{"formula": "ZrTiMoO7", "sg": "P21/c", "xc": "r2SCAN+rVV10", "bulk modulus [GPa]": 83}
{"formula": "Zn2NiTa2O8", "sg": "C2/c", "xc": "r2SCAN+U", "bulk modulus [GPa]": 156}
{"formula": "Cr2AlC MAX phase", "xc": "vdW-DF2", "bulk modulus [GPa]": 151, "measured": "bulk modulus = 138 GPa (polycrystal, ultrasonic speeds of sound)"}
{"formula": "LuPdGa2", "sg": "Cmcm", "xc": "r2SCAN+rVV10", "bulk modulus [GPa]": 118}
{"formula": "Sr2CuNiO4", "sg": "Amm2", "xc": "r2SCAN+U", "bulk modulus [GPa]": 98}
{"formula": "ThHg3", "sg": "P63/mmc", "xc": "r²SCAN", "bulk modulus [GPa]": 82}
{"formula": "perovskite NaWO3", "xc": "r²SCAN", "bulk modulus [GPa]": 231}
{"formula": "CsRbPdH4", "sg": "P-4n2", "xc": "MACE-MPA-0 (machine-learned potential)", "bulk modulus [GPa]": 16}
{"formula": "CaMg5Rh2", "sg": "Immm", "xc": "r²SCAN", "bulk modulus [GPa]": 50}
{"formula": "Y3Co3Si7", "sg": "Amm2", "xc": "r²SCAN", "bulk modulus [GPa]": 133}
{"formula": "Cd4HfGeO8", "sg": "C2/m", "xc": "SevenNet-l3i5 (machine-learned potential)", "bulk modulus [GPa]": 124}
{"formula": "RbNaLiAs", "sg": "R3m", "xc": "PBEsol", "bulk modulus [GPa]": 16}
{"formula": "Ca3Au4Ge2", "sg": "C2/m", "xc": "r²SCAN", "bulk modulus [GPa]": 69}
{"formula": "Y6Sb5S", "sg": "C2/m", "xc": "r2SCAN+rVV10", "bulk modulus [GPa]": 69}
{"formula": "ZrScAg8", "sg": "P4/m", "xc": "PET-OMat-S (machine-learned potential)", "bulk modulus [GPa]": 99}
{"formula": "Ti3NbN", "sg": "Pm-3m", "case": "on the lattice of Hf3NbN", "xc": "r²SCAN", "bulk modulus [GPa]": 79}
{"formula": "CoSn3", "sg": "I41/acd", "xc": "r²SCAN", "bulk modulus [GPa]": 54}
{"formula": "Ti6IrIn", "sg": "Pm-3", "xc": "r²SCAN", "bulk modulus [GPa]": 138}
{"formula": "Hf2RuIn", "sg": "P4/mmm", "xc": "r²SCAN", "bulk modulus [GPa]": 130}
{"formula": "GaPO4", "sg": "C2221", "xc": "r²SCAN", "bulk modulus [GPa]": 19}
{"formula": "NiIrIn2", "sg": "P4/mmm", "xc": "r²SCAN", "bulk modulus [GPa]": 163}
{"formula": "Mg2Ga2Se4S", "sg": "P-3m1", "xc": "r2SCAN+rVV10", "bulk modulus [GPa]": 41}
{"formula": "CrCo2", "sg": "Cmcm", "xc": "MEAM (force field)", "bulk modulus [GPa]": 196}
{"formula": "hexagonal NbSi2", "xc": "r²SCAN", "bulk modulus [GPa]": 184, "measured": "bulk modulus = 191.5 GPa (single crystal, resonant ultrasound spectroscopy)"}
{"formula": "rock-salt SrS", "sg": "Fm-3m", "xc": "r2SCAN+rVV10", "bulk modulus [GPa]": 54, "measured": "bulk modulus = 58 GPa (powder)"}
{"formula": "MgInGaO4", "sg": "Imma", "xc": "r²SCAN", "bulk modulus [GPa]": 176}
{"formula": "FrRbPa2Te6", "sg": "Fm-3m", "xc": "r2SCAN+rVV10", "bulk modulus [GPa]": 45}
{"formula": "CoRuAl", "sg": "I4mm", "xc": "PBEsol", "bulk modulus [GPa]": 214}
{"formula": "BaPdSbO6", "sg": "P312", "xc": "MACE-MPA-0 (machine-learned potential)", "bulk modulus [GPa]": 81}
{"formula": "NaCl-type GaN", "xc": "LDA", "bulk modulus [GPa]": 250, "measured": "bulk modulus = 208 GPa (NaCl type, bulk material, high-pressure phase, high-pressure X-ray diffraction)"}
{"formula": "Ta2CoIrSn2", "sg": "Pm", "xc": "r²SCAN", "bulk modulus [GPa]": 187}
{"formula": "ZrSnS3", "sg": "Pnma", "xc": "r2SCAN+rVV10", "bulk modulus [GPa]": 33}